Computed values

With HSE06, we obtain for Na₄Sn₃F₁₀ [C2/c] a computed E_gap of 4.22 eV. Calculations on HgBeSe₂ [I-42d] with HSE06 yield a computed E_gap of 1.86 eV. With HSE06, we obtain for Nd₃EuO₄Cl₄ [Pmm2] (remark: 4f levels left out) a computed E_gap of 2.86 eV. With HSE06, we obtain for YZn₂Al₃ [P6/mmm] a computed E_gap of 0.00 eV. With HSE06, we obtain for TlSrTeI [R3m] a computed E_gap of 2.95 eV. With HSE06, we obtain for Ca3MnO4 [C2/m] a computed E_gap of 4.43 eV. With GW (G0W0@r2SCAN), we obtain for tin(IV) selenide (SnSe₂) [R-3m] a computed E_gap of 1.15 eV. As measured, SnSe2 (phase not stated) has a band gap of 1.0 eV (single crystal, indirect). Calculations on Sr₂LaFe₃O₉ [P-3m1] with HSE06 yield a computed E_gap of 0.64 eV. Calculations on MnGe2 [I4/mmm] with HSE06 yield a computed E_gap of 0.00 eV. With HSE06, we obtain for SrZnOSe [Cmc2₁] a computed E_gap of 3.20 eV. Calculations on MnGeCl₄ [C2/m] with HSE06 yield a computed E_gap of 3.98 eV. With r2SCAN+rVV10, we obtain for KHS₄ [P-1] a computed E_gap of 1.39 eV. Calculations on Sc₂Pt₄Ga₃ [C2/m] with r2SCAN yield a computed E_gap of 0.00 eV. Calculations on LuTaO4 [P21/c] with HSE06 yield a computed E_gap of 5.37 eV. Calculations on Ge2SnSiO8 [Pmmm] with GW (G0W0@PBEsol) yield a computed E_gap of 3.77 eV. Calculations on WMoRuNi [Pmm2] with HISS+SOC yield a computed E_gap of 0.00 eV. Calculations on ordered Cd₀.₇₅Hg₀.₂₅Se [R3m] with LDA yield a computed E_gap of 0.00 eV. Calculations on Ra₄Mn₃AmO₁₂ [R-3m] with HSE06 yield a computed E_gap of 2.80 eV. Calculations on MgZnBiSbN4 [Pc] with HSE06 yield a computed E_gap of 1.66 eV. With HSE06, we obtain for BaMo₂O₆(SeO₃) [P2₁] a computed E_gap of 4.66 eV. Calculations on AlB₂N₃ [P6₃mc] with MVS yield a computed E_gap of 4.60 eV. Calculations on C8H6N4OS [P-1] with HSE06 yield a computed E_gap of 3.71 eV. Calculations on AuGa₃As₂Se₂ [P-4m2] with rev-vdW-DF2 yield a computed E_gap of 0.00 eV. With r2SCAN+D4, we obtain for RbNaMg₂P₂ [P4mm] a computed E_gap of 1.74 eV. Calculations on Al₃In₂P₂Sb₃ [Cm] with HSE06 yield a computed E_gap of 1.49 eV. With HSE06, we obtain for K₃Sr(BO₃)₂ [P-3m1] a computed E_gap of 0.00 eV. Calculations on double perovskite cesium sodium iron chloride [Fm-3m] with r2SCANh yield a computed E_gap of 2.79 eV. Measurements on Cs2NaFeCl6 (Fm-3m) find an optical gap of 2.1 eV (roughly, at room temperature, by optical absorption and photoluminescence, on a single crystal). Calculations on MnPt₃Co₂ [Pm] (on the lattice of MnFe3Co2) with v2-sregTM yield a computed E_gap of 0.00 eV. Calculations on Zn2SnSiN4 [Pmn21] with HSE06 yield a computed E_gap of 2.56 eV. Calculations on La₄Y₂C₃Se₃ [C2/m] with PBEsol yield a computed E_gap of 0.00 eV. Calculations on Nb₄MoSe₁₀ [R3m] with HSE06 yield a computed E_gap of 0.00 eV. Calculations on SrLa₂ZnO₅ [Pbcm] with r2SCAN yield a computed E_gap of 3.89 eV.